Within r2SCAN, orthorhombic LaCo<sub>3</sub>P<sub>2</sub> (space group No. 59) is found to have a mean atomic volume of 14.1 Å³/atom. monoclinic Ba<sub>2</sub>Ti<sub>3</sub>Ta<sub>4</sub>O<sub>18</sub> (space group No. 14) was studied in r2SCAN, where its mean atomic volume equals 12.7 Å³/atom. Within PET-OMat-S (machine-learned potential), As4GeS8 (space group F-43m) (at 1.5 GPa) is found to have a mean atomic volume of 22.5 Å³/atom. CdZnO2 (space group P3m1) (-0.5% uniaxial strain along [1-100]) was studied in PBEsol, where its mean atomic volume equals 13.9 Å³/atom. Within r2SCAN, tetragonal Y<sub>4</sub>TaN<sub>5</sub> (space group No. 87) is found to have a mean atomic volume of 13.5 Å³/atom. As measured, TiSe2 (P-3m1) at ambient pressure has a volume of 21.80 Å³/atom (diffraction). 1T-titanium diselenide (P = 0.5 GPa) was studied in rVV10, where its mean atomic volume equals 22.2 Å³/atom. Within r2SCAN+U, monoclinic LaFeWO<sub>6</sub> (space group No. 7) is found to have a mean atomic volume of 12.9 Å³/atom. Measurements on Gd2O3 (Ia-3) find a volume of 15.70 Å³/atom (diffraction). Within HSEsol, C-type gadolinium(III) oxide is found to have a mean atomic volume of 15.4 Å³/atom. Within PBEsol, monoclinic PbZn<sub>2</sub>CdSe<sub>2</sub>Te<sub>2</sub> (space group No. 8) is found to have a mean atomic volume of 27.1 Å³/atom. Within r2SCAN, ScTi2N (space group Cmmm) is found to have a mean atomic volume of 15.1 Å³/atom. Rh5Be7 (space group Immm) was studied in r2SCAN, where its mean atomic volume equals 10.2 Å³/atom. As measured, Ag2V4O11 (C2/m) has a volume of 12.13 Å³/atom (diffraction). ε-silver vanadium oxide (space group No. 12) was studied in HSE06, where its mean atomic volume equals 12.3 Å³/atom.